HSE06 gives half-Heusler HfNiSn (space group F-43m) a theoretical band-gap energy of 0.49 eV. Measurements on it find a band gap of 0.49 eV (roughly, above 200 K, from the activation of conduction, on a single crystal). r²SCAN predicts that rhombohedral CsTcH<sub>8</sub> (space group #160) has a theoretical density of 2.90 g cm⁻³, an energy above the convex hull of competing phases of 59 meV/atom and a cohesive energy of 2.68 eV/atom.